{"formula": "Be1 S2 Zn1", "sg": "P-4m2, tetragonal", "case": "temperature: 300", "xc": "r2SCAN+rVV10", "lattice thermal conductivity along the c axis at 300 K (BTE, r2SCAN) [W/mK]": 21.85}
{"formula": "Pt2 S6 Sn1", "sg": "P-3m1, trigonal", "case": "temperature: 300", "xc": "r2SCAN+rVV10", "lattice thermal conductivity along the c axis at 300 K (BTE, r2SCAN) [W/mK]": 0.96}
{"formula": "Ge1 Hg1 K2 Te6 Zn2", "sg": "C2/c, monoclinic", "case": "temperature: 300", "xc": "r2SCAN+rVV10", "lattice thermal conductivity along the c axis at 300 K (BTE, r2SCAN) [W/mK]": 0.20}
{"formula": "Be1 Te4 Zn3", "sg": "I-42m, tetragonal", "case": "temperature: 300", "xc": "r2SCAN+rVV10", "lattice thermal conductivity along the c axis at 300 K (BTE, r2SCAN) [W/mK]": 15.20}
{"formula": "ZnSnP2", "sg": "P-4m2", "case": "temperature: 300, grain: 20", "observed": "ZnSnP2 (I-42d): thermal conductivity = 4.2 W/(m K) (polycrystal, 300 K, flash thermal diffusivity)", "xc": "r²SCAN", "lattice thermal conductivity along the c axis at 300 K (BTE, r2SCAN) [W/mK]": 44.86}
{"formula": "Al1 B2 O6 Y1", "sg": "R-3, rhombohedral", "case": "temperature: 300", "xc": "r²SCAN", "lattice thermal conductivity along the c axis at 300 K (BTE, r2SCAN) [W/mK]": 9.89}
{"formula": "Cd1 Cs2 Sn1 Te4", "sg": "Fddd, orthorhombic", "case": "temperature: 300", "xc": "r2SCAN+rVV10", "lattice thermal conductivity along the c axis at 300 K (BTE, r2SCAN) [W/mK]": 0.26}
{"formula": "LaRu3IrSb12", "sg": "R-3", "case": "temperature: 300", "xc": "r²SCAN", "lattice thermal conductivity along the c axis at 300 K (BTE, r2SCAN) [W/mK]": 2.33}
{"formula": "Cd3 Na2 O6 Pb1", "sg": "P3112, trigonal", "case": "temperature: 300", "xc": "r²SCAN", "lattice thermal conductivity along the c axis at 300 K (BTE, r2SCAN) [W/mK]": 2.10}
{"formula": "Be4 Ge1 Te5", "sg": "P3m1, trigonal", "case": "temperature: 300", "xc": "r2SCAN+rVV10", "lattice thermal conductivity along the c axis at 300 K (BTE, r2SCAN) [W/mK]": 2.51}
{"formula": "Bi1 N1 Se2 Th1", "sg": "P4/nmm, tetragonal", "case": "temperature: 300", "xc": "r2SCAN+rVV10", "lattice thermal conductivity along the c axis at 300 K (BTE, r2SCAN) [W/mK]": 0.58}
{"formula": "zircon-type ScPO4", "sg": "I41/amd, tetragonal", "case": "temperature: 300", "xc": "r²SCAN", "lattice thermal conductivity along the c axis at 300 K (BTE, r2SCAN) [W/mK]": 22.13}
{"formula": "Ba1 Mg2 N4 W1", "sg": "P3121, trigonal", "case": "temperature: 300", "xc": "r²SCAN", "lattice thermal conductivity along the c axis at 300 K (BTE, r2SCAN) [W/mK]": 8.16}
{"formula": "Ga3 In2 O9 Y1", "sg": "P63cm, hexagonal", "case": "temperature: 300", "xc": "r²SCAN", "lattice thermal conductivity along the c axis at 300 K (BTE, r2SCAN) [W/mK]": 14.72}